DFT results

At the MACE-MPA-0 (machine-learned potential) level, AlFeLa2O6 (R-3m) (2 + 2 superlattice) shows an atomic volume of 11.7 Å3/atom.
According to r²SCAN, FeTiZn (I4mm) has an electric field gradient (EFG) Vzz at titanium nuclei of 1.50 ×10²¹ V/m², an EFG asymmetry (Ti) of 0.00, an unsigned quadrupole coupling constant (QCC) of Ti of 8.96 MHz, a maximum titanium nuclear quadrupole resonance (NQR) frequency of 1.92 MHz, an electric field gradient (EFG) Vzz at iron nuclei of 0.51 ×10²¹ V/m² and an EFG asymmetry (Fe) of 0.00.
At the r²SCAN level, AsMgPPb (I212121) shows a reciprocal of the direction-averaged inverse hole effective mass of 0.143 m_0.
At the r²SCAN level, La3O24Y13 (C2) shows a computed Eg of the non-polar reference phase of 3.52 eV.
Experiment gives C29H23OP (Cc) a = 15.88, b = 9.954, c = 15.133 Å (single crystal, 273 K, single-crystal X-ray diffraction, on the paper's own axes). According to rVV10, C29H23OP (Cc) (at 2 GPa) has an a-axis length of 15.28 Å, a lattice constant b of 9.145 Å, a unit cell dimension c of 14.64 Å, a density of 1.427 g cm⁻³, a ⟨dNN⟩ of 1.148 Å and a minimum first-shell distance around P of 1.513 Å.
According to GGA-PBEsol, Ti2CuAl3 (R-3m) has an electronic density of states near the Fermi level (within about 0.4 eV) of 0.855 states/eV per atom, a spin polarisation near the Fermi level of -3.02 %, a highest phonon frequency at q = 0 for the cell used in the calculation of 541.0 1/cm and a maximum atom-resolved spin moment of 0.155 μ_B.
According to r²SCAN, Dy2MgO6Ti (Pm) has a density of 6.40 g cm⁻³ and a decomposition energy ΔEd (compound minus competing phases) of 89 meV per atom.
At the HSE level, Mo4Nb3Ta (Pmmm) shows a softest optical mode frequency at q = 0 (negative if unstable) of 89.40 1/cm.
According to r²SCAN, Ca2Ir (I4/mcm) has a volume-normalized absorption cross section of a small nanosphere in water (400–700 nm) of 21 μm²/μm³ and a volume-normalized absorption cross section of a small nanosphere in water (700–1350 nm) of 9.5 μm²/μm³.
At the r²SCAN+SOC level, Ba2Bi2O5 (P4/mmm) (remark: The undoped crystal's own electrons and holes change the coefficient by 10 μV/K or more up to 10²⁰ per cm³ at 300 K, up to 10²⁰ at 600 K and up to 10²⁰ at 900 K, and the second set's often at heavier doping and lower temperature too. Those values, of which some even have their sign reversed, hang on the overlap, and on giving electrons and holes the same relaxation time. r2SCAN can close a real gap. HSE06 gives these bands no gap) shows a thermopower S (undoped, T = 300 K) of -14 μV K⁻¹, a thermopower S (undoped, T = 600 K) of -25 μV K⁻¹ and a thermopower S (undoped, T = 900 K) of -33 μV K⁻¹.
According to r²SCAN+SOC, Cu2Hf3Pt (P4/mmm) has an atomic volume of 17.1 Å3/atom.
According to HSE, FeVAsO6 (P42nm) has a largest unsigned sphere-projected magnetic moment among iron sites of 4.02 μ_B and a largest unsigned sphere-projected magnetic moment among vanadium sites of 0.81 μ_B.